Calculated properties

Q: What does r2SCAN give for BaCaP4O12 (P2_1/c, No. 14) (300 K)?
A: The volumetric heat capacity at constant volume is 1.88 MJ/(m³ K).

Task: estimate the r²SCAN+U result for Cs4Ni3F10 (Cmce, No. 64).
Answer: TN 16 K, magnetic transition temperature (MFA) 82 K, Weiss temperature θW -41 K, magnon bandwidth 24 meV and largest spin-wave velocity 3.7 km s⁻¹
In the lab, it shows a Néel temperature of 15 K.

Q: What does HSE06 give for BeSnAs2 (Pna2_1, No. 33)?
A: The calculated VBM–CBM gap is 1.08 eV.

Q: What does r²SCAN+rVV10 give for 2H-NbSe2 (P6_3/mmc, No. 194)?
A: The magnetic moment per atom is 0.29 μB per atom.

Task: estimate the vdW-DF3-opt2 result for MgBr2 (P-3m1, No. 164).
Answer: lattice parameter a 3.835 Å and cell length c 6.206 Å
As measured, it has a = 3.82 Å (CdI2 type).

Task: estimate the r²SCAN+rVV10 result for Rb3NpSb3Se8 (R-3m, No. 166).
Answer: magnetic moment per atom 0.00 μB per atom

Task: estimate the r²SCAN+rVV10 shifted to the HSE06 gap result for TbBiBr6 (C2, No. 5) (remark: 4f levels left out).
Answer: threshold energy for direct absorption of 1 per micrometer 4.44 eV, calculated absorption threshold measured from the band-gap energy 0.05 eV, threshold energy for direct absorption of 10 per micrometer 4.53 eV, absorption coefficient at 589 nm from direct transitions 0.00 per μm and maximum theoretical PV efficiency for a 0.5-micrometer-thick absorber (direct absorption only) 0.0 %

Q: What does r2SCAN give for LaRhCuSn2 (P4/nmm, No. 129)?
A: The spectral width of the hyperbolic regime is 0.00 eV and the absorptive part ε2 of the interband dielectric function averaged from 800 to 2500 nm is 28.

Task: estimate the r²SCAN+rVV10 shifted to the HSE06 gap result for C5H4O3N2 (Cmc2_1, No. 36).
Answer: threshold energy for direct absorption of 1 per micrometer 4.82 eV, calculated absorption threshold measured from the band-gap energy 0.73 eV, threshold energy for direct absorption of 10 per micrometer 5.14 eV, absorption coefficient at 589 nm from direct transitions 0.00 per μm and maximum theoretical PV efficiency for a 0.5-micrometer-thick absorber (direct absorption only) 0.0 %

Task: estimate the r2SCAN result for MoMnIr6 (P4/mmm, No. 123).
Answer: ρλ along the worst axis 12.6 ×10⁻¹⁶ Ω m² and spin polarisation of the current 10 %

Q: What does r2SCAN give for RhGe (P2_1/c, No. 14)?
A: The Im ε_inter at ħω = 3 eV is 16 and the Im ε_inter at ħω = 5 eV is 12.

Task: estimate the r2SCAN result for Cr3GeC (Cmcm).
Answer: normalized volume derivative of the magnetic moment, (V/M)(dM/dV) 1.79 and bulk modulus −V(∂P/∂V) 140 GPa

Task: estimate the r²SCAN+U result for Sr2FeSnO6 (Fm-3m, No. 225).
Answer: density of states at the Fermi energy 0.15 per eV per atom

Task: estimate the LDA result for galena (PbS).
Answer: V/N 25.0 Å^3/atom
When it is measured, the volume is 25.98 Å³/atom (200 K, diffraction).

Q: What does LAK give for LiZrPtGa (F-43m, No. 216) (+3% isotropic strain within the (001) plane)?
A: The calculated VBM–CBM gap is 1.37 eV.

Q: What does HSE06 give for the In 3d5/2 photoelectron line of ordered In0.25Al0.75N (Cm, No. 8)?
A: The core-electron binding energy (CEBE) measured from the VB top is 439.83 eV.